Simulation summary

According to r2SCAN+U, MgMoF5 (P21/c, no. 14) has a total magnetic moment per atom of 0.43 μ_B/atom. At the r2SCAN+rVV10 level, the (1-11) surface plane of Au2SnF8 (P-1, no. 2) (F termination above F and AuF, from the bulk band edges) shows a CBM depth below vacuum of 7.11 eV. According to B3LYP, β-yttrium(III) fluoride has an atomic volume of 12.9 Å³/atom. Experiment gives YF3 (Pnma) a volume of 11.95 Å³/atom (diffraction). According to r2SCAN with spin–orbit coupling, hole-type charge carriers in Zr2N2Se (P63/mmc, no. 194) (remark: The undoped crystal's own electrons and holes change the coefficient by 10 μV/K or more up to 10¹⁸ per cm³ at 600 K and up to 10¹⁹ at 900 K, and the second set's often at heavier doping and lower temperature too. Those values hang on the gap, and on giving electrons and holes the same relaxation time. r2SCAN usually makes a gap too narrow) has a thermoelectric power at 300 K and a carrier density of 1e+18 cm⁻³ of 411 μV K⁻¹, a thermoelectric power at 300 K and a carrier density of 1e+19 cm⁻³ of 224 μV K⁻¹, a thermoelectric power at 300 K and a carrier density of 1e+20 cm⁻³ of 98 μV K⁻¹ and a thermoelectric power at 300 K and a carrier density of 1e+21 cm⁻³ of 38 μV K⁻¹. According to vdW-DF3-opt1, Ti3Pd5 (P4/mmm) (at 20 GPa) has a N(E) within ~0.2 eV of EF of 0.621 states/eV per atom. At the r²SCAN level, Mg2CoRuGe2 (Ibam, no. 72) shows an elastic tensor component C44 of 41.3 GPa, an elastic tensor component C55 of 74.1 GPa and an elastic tensor component C66 of 40.7 GPa. According to DD-r2SCANH, Br3F (Cmc21, no. 36) has a calculated Eg of 4.14 eV. According to r2SCAN+rVV10, amorphous gallium-selenium (6 at.% Ga and 94 at.% Se) (remark: a learned potential made the glass) has a ρ of 4.227 g cm⁻³, a modulus of elasticity in tension of 12.909 GPa, a mean coordination number of 2.183, a mean bond length ⟨d⟩ of 2.372 Å and a formation energy E_f of -0.003 eV atom⁻¹.